With DFT (r2SCAN), we obtain for tetragonal BaPt3Al4 (space group P4/mmm) a modulus of rigidity (G) of 31 GPa and a modulus of elasticity of 83 GPa.

Calculations on CdTe doped with arsenic (10^17.3 cm⁻³) and chlorine (10^16.8 cm⁻³) at a growth temperature of 400 °C and an anion share of 0.2 with HSE (33% exact exchange) with PBEsol spin-orbit shift yield an EA − EV of 0.0821 eV.

With DFT-PBE, we obtain for tetragonal barium (Ba) (space group I4/mmm) a V/N of 63.7 A^3/atom. As measured, Ba (Im-3m) has a volume of 62.50 Å³/atom (5 K, diffraction).

Calculations on cubic Na2HgIn (space group F-43m) with DFT (r2SCAN) yield a net magnetic moment μ of 0.00 μB/atom.

Calculations on orthorhombic Bi2MoO5I2 (space group Amm2) with r2SCAN+rVV10 yield a theoretical bandgap energy of 1.13 eV.

With DFT (r2SCAN), we obtain for 3C-silver a V/N of 17.3 A^3/atom. In experiments on it, the volume is 17.06 Å³/atom (diffraction).

Calculations on triclinic KMoS2 (space group P-1) (uniaxially strained by +1% along [100]) with DFT-PBEsol (remark: doubtful) yield a hole effective mass mh* harmonically averaged over directions of 2.118 m_0.

With PET-OMAD-S (machine-learned potential), we obtain for ScInYN3 (space group P3m1) a frequency of the lowest Γ-point optical mode (negative values denote imaginary frequencies) of 106.7 cm-1, a lattice thermal conductivity (κxx + κyy + κzz)/3 at 300 K of 8.447 W/m·K, a phonon thermal conductivity perpendicular to the c-axis at 300 K of 8.997 W/m·K, a lattice thermal conductivity parallel to c (300 K) of 7.347 W/m·K and a lattice thermal conductivity (κxx + κyy + κzz)/3 at 300 K with one isotope per element of 8.452 W/m·K.

With DFT (LDA), we obtain for zinc-blende AlAs (space group F-43m) (at 8 GPa) a theoretical minimum direct band gap of 2.684 eV. When AlAs (F-43m) at ambient pressure is measured, the smallest direct gap is 3.0 eV (298 K).

Calculations on perovskite rubidium manganese fluoride (space group Pm-3m) with r2SCANh yield a net magnetic moment μ of 0.00 μB/atom.

Calculations on cubic BAs (space group F-43m) with DFT (LDA) yield a V/N of 13.4 A^3/atom. In experiments on it, the volume is 13.63 Å³/atom (diffraction).

With r2SCAN+rVV10, we obtain for monoclinic Be2SnF6 (space group C2) (remark: without LO-TO splitting) a maximum zone-center phonon frequency (no LO-TO splitting) of 877 cm-1.